Computed values

AuNb (Cmme, no. 67) by PBEsol+DMFT -> electronic heat capacity coefficient γ 2.962 mJ/(mol K²)
Pd2Ta (Cmcm, no. 63) by PBEsol+DMFT -> electronic heat capacity coefficient γ 3.834 mJ/(mol K²)
Zr3Ir2RhAl3 (P-62m) by PBEsol+DMFT -> electronic heat capacity coefficient γ 10.719 mJ/(mol K²)
V2Sn (I4/mmm) by PBEsol+DMFT -> electronic heat capacity coefficient γ 6.987 mJ/(mol K²)
FeNiZn4CdAg (Pmmm), 1 + 1 superlattice by PBEsol+DMFT -> electronic heat capacity coefficient γ 55.176 mJ/(mol K²)
ZnNi2Sc2 (Immm, no. 71), -0.75% equibiaxial strain in (010) by PBEsol+DMFT -> electronic heat capacity coefficient γ 8.210 mJ/(mol K²)
Ba2Mn2Rh2As3P (C2), at 4.5 GPa by PBEsol+DMFT -> electronic heat capacity coefficient γ 22.43 mJ/(mol K²)
ZnTi2N (P63/mmc, no. 194), +2% equibiaxial strain in (0001) by PBEsol+DMFT -> electronic heat capacity coefficient γ 5.092 mJ/(mol K²)
B2 ScRu (Pm-3m) by PBEsol+DMFT -> electronic heat capacity coefficient γ 3.866 mJ/(mol K²)
VWTa2S8 (Imm2, no. 44), at p = 0.5 GPa by PBEsol+DMFT -> electronic heat capacity coefficient γ 18.74 mJ/(mol K²)
MnMo7 (P4/mmm) by PBEsol+DMFT -> electronic heat capacity coefficient γ 27.128 mJ/(mol K²)
Al4RuCo7Ta4 (P-43m, no. 215) by PBEsol+DMFT -> electronic heat capacity coefficient γ 62.11 mJ/(mol K²)
CdNi5 (P4/mmm, no. 123) by PBEsol+DMFT -> electronic heat capacity coefficient γ 92.70 mJ/(mol K²)
Co2Si (P-62m, no. 189), lattice parameters set to Pd2Si values by PBEsol+DMFT -> electronic heat capacity coefficient γ 104.04 mJ/(mol K²)
NiRhAl4 (I422, no. 97) by PBEsol+DMFT -> electronic heat capacity coefficient γ 5.988 mJ/(mol K²)
CoPt4Ni4 (I4/mmm) by PBEsol+DMFT -> electronic heat capacity coefficient γ 131.04 mJ/(mol K²)
RhFeBaP2 (I-4m2, no. 119), uniaxial strain ε = -0.5% along [001] by PBEsol+DMFT -> electronic heat capacity coefficient γ 5.565 mJ/(mol K²)
Cu3Ti2Si(10-10) surface (P63/mmc, no. 194), 8.4 Å thick film by PBEsol+DMFT -> electronic heat capacity coefficient γ 37.524 mJ/(mol K²)
Co8AlB3 (P422) by PBEsol+DMFT -> electronic heat capacity coefficient γ 117.47 mJ/(mol K²)
Ni2V4P3 (Amm2, no. 38) by PBEsol+DMFT -> electronic heat capacity coefficient γ 25.038 mJ/(mol K²)
LaCoSb2 (P4/nmm) by PBEsol+DMFT -> electronic heat capacity coefficient γ 22.624 mJ/(mol K²)
Ni2SrAs2 (P-3m1, no. 164) by PBEsol+DMFT -> electronic heat capacity coefficient γ 8.615 mJ/(mol K²) [experiment: Ni2SrAs2 (I4/mmm): Sommerfeld coefficient 8.7 mJ/(mol K²) (from 0.7 to 3 K, from the heat capacity, on a single crystal)]
rutile RuO2 by PBEsol+DMFT -> electronic heat capacity coefficient γ 14.559 mJ/(mol K²) [experiment: Sommerfeld coefficient 5.13 mJ/(mol K²) (from 1.1 to 10 K, from the heat capacity, on a single crystal)]
CoIr, (010) slab, ~8 Å thick ({0001} of the parent hexagonal lattice), outermost Co replaced by Ru by PBEsol+DMFT -> electronic heat capacity coefficient γ 6.492 mJ/(mol K²)